Calculated properties

Within B3LYP, orthorhombic perovskite TbScO3 (remark: 4f levels left out) is found to have a calculated minimum direct band gap of 6.55 eV. In experiments on TbScO3 (Pnma), the band gap is 5.61 eV (film, ellipsometry).

Within r²SCAN+U, Ba2LaMoO6 [#12] is found to have an elastic modulus c44 of 26.0 GPa, an elastic modulus c55 of 67.0 GPa, an elastic modulus c66 of 27.0 GPa, an elastic modulus c15 of 15.6 GPa, an elastic modulus c25 of -18.9 GPa and an elastic modulus c35 of -16.8 GPa.

ZnAl2SnSb4 [#121] was studied in HSE06 (remark: without LO-TO splitting), where its highest-frequency Γ mode without LO–TO splitting equals 323 cm^-1.

TaNb5 [#164] was studied in r²SCAN, where its formation energy from the elements equals 0.00 eV/atom.

Ac(CN2)Br [#11] was studied in r²SCAN, where its effective electron mass at 12° to the a direction equals 0.64 m_0, its electron effective mass along a direction 12° from the reciprocal axis c* equals 1.9 m_0 and its m_e* along b equals 5.6 m_0.

Within r²SCAN+U, FePaV2O6 [#1] is found to have a calculated minimum direct band gap of 0.81 eV and a calculated electronic band gap E_g with SOC included of 0.72 eV.

Within r²SCAN, ScAgAuZn [#216] is found to have a wavelength of the dip in reflectivity of 440 nm and a minimum reflectance of the dip of 32 %.

PtRu [#166] was studied in SevenNet-l3i5 (machine-learned potential), where its G_H equals 69.53 GPa, its E_Hill equals 192.8 GPa, its c11 equals 366.8 GPa, its c12 equals 234.6 GPa, its c13 equals 218.4 GPa and its c33 equals 478.7 GPa.

Within r²SCAN+U, BaLa4Cr4TiO15 [#65] is found to have a B/G of 1.68, a longitudinal speed of sound of 7.23 km s⁻¹, a transverse sound velocity of 4.17 km s⁻¹, a Debye velocity of 4.63 km s⁻¹, a θ_Debye of 604 K and a κ_min of 1.7 W/m-K.

V3SeI7 [#1] was studied in r²SCAN+U+rVV10, where its shortest V–Se bond length equals 2.44 Å and its shortest V–I bond length equals 2.73 Å.

Within vdW-DF3-opt1, ScRhPdCu [#47] is found to have a V/N of 14.4 Å3/atom.

Pd5Ag4Au [#123] was studied in r²SCAN, where its abs. cross section per particle volume (small sphere in water, 400–700 nm) equals 22 μm²/μm³ and its abs. cross section per particle volume (small sphere in water, 700–1350 nm) equals 5.9 μm²/μm³.

CrBO3 [#167] (evaluated at temperature T = 600 K) was studied in r²SCAN+U, where its median heat-carrier MFP equals 31 nm, its median heat-carrier speed equals 4.9 km s⁻¹ and its median lifetime of heat-carrying phonons equals 6.4 ps.

A F dopant on a S site in ZnAl2S4 [#227] was studied in r²SCAN with HSE06 band edges (remark: further charges may be stable), where its ZPL (h⁺ capture at q = -1) equals 3.22 eV, its reorganization energy for hole capture by the q = -1 defect equals 1.44 eV, its average phonon energy for hole capture in charge state -1 equals 23 meV, its Huang–Rhys factor (lower bound) for hole capture in the -1 charge state equals 62.3, its classical energy barrier for hole capture by multiphonon emission at charge -1 equals 0.55 eV and its peak emission energy E_em for hole capture at charge -1 (if radiative) equals 1.78 eV.

Ni3O2(BO3) [#10] was studied in r²SCAN+U, where its incompressibility equals 193 GPa.

Sc3AuN [#221] was studied in r²SCAN, where its total spin moment (SOC included) equals 0.69 μB per formula unit.

The (110) surface plane of VNi2Zn [#123] (5.4 Å thick) was studied in HSE06, where its density of states within about 0.2 eV of the Fermi energy equals 0.480 states/eV per atom.

Within r²SCAN, Mn5Ni [#38] is found to have a total magnetic moment per atom of 0.00 μB per atom.

Within r²SCAN+rVV10 with HSE06 band edges, Cd4Te2SeS [#121] is found to have a p-type doping limit above the VBM of -0.20 eV and a depth of the n-type pinning level below E_C of -0.70 eV.

a film of Rh(001) on N-terminated ε-Fe2N-structured Ta2N(−12−11) was studied in r²SCAN+rVV10, where its interfacial separation equals 1.27 Å.

monoclinic Y2O3 [C2/m] was studied in MS1, where its effective mass of electrons equals 1.10 m_0.

Within r²SCAN, Zr2Ni2InBi [#122] (evaluated at temperature T = 300 K) is found to have an ω at 50% κ_ph accumulation of 62 cm^-1 and an ω at 90% κ_ph accumulation of 126 cm^-1.

The (210) surface of Nb3W [Fm-3m] was studied in r²SCAN+rVV10, where its WF equals 4.08 eV.

CaNbP2 [#166] was studied in PET-OMAD-S (machine-learned potential), where its G_H equals 59.15 GPa, its E_Hill equals 147.8 GPa, its c11 equals 172.9 GPa, its c12 equals 45.57 GPa, its c13 equals 73.40 GPa and its c33 equals 156.3 GPa.

Within r²SCAN, BaSn2F6 [#71] is found to have a calculated band-gap energy of 3.77 eV.

AgZn2Al [#166] was studied in r²SCAN, where its reflectivity at 450 nm equals 80 %, its reflectivity at 550 nm equals 82 %, its reflectivity at 633 nm equals 82 % and its reflectivity at 650 nm equals 81 %.

Ti2MoPd [#225] was studied in r²SCAN, where its unscreened free-carrier plasma energy ħω_p equals 3.59 eV, its energy of the lowest-lying plasmon equals 10.23 eV, its absorptance averaged over the solar spectrum in the opaque limit equals 36 %, its light transmittance τ_v of a 10 nm layer equals 12 % and its mean ε2 over 800–2500 nm (interband only, no Drude term) equals 59.

Ir4AlB3 [#47] was studied in r²SCAN, where its V/N equals 11.4 Å3/atom.

Within PBEsol, Ba2PbTe3 [P-3m1] is found to have a V/N of 39.0 Å3/atom.

Within r²SCAN+rVV10, amorphous Zn0.54Ge0.3Mg0.09Ga0.07O1.33 (remark: a learned potential made the glass; this method failed its lab check; its conductivities tend to be low) is found to have a κ_AF at room temperature of 0.761 W/m-K and a coefficient of thermal diffusivity at room temperature of 0.297 mm²/s.

Within r²SCAN+rVV10, C12H10Br2O6 [#14] is found to have a V_zz at the Br nucleus of 77.5 ×10²¹ V/m², a η of the EFG at Br of 0.19, a Br quadrupolar coupling constant C_Q (absolute value) of 578 MHz and a highest nuclear quadrupole resonance frequency of bromine of 291 MHz.

Na2LiScCl6 [#146] was studied in HSE06, where its calculated band-gap energy equals 5.62 eV.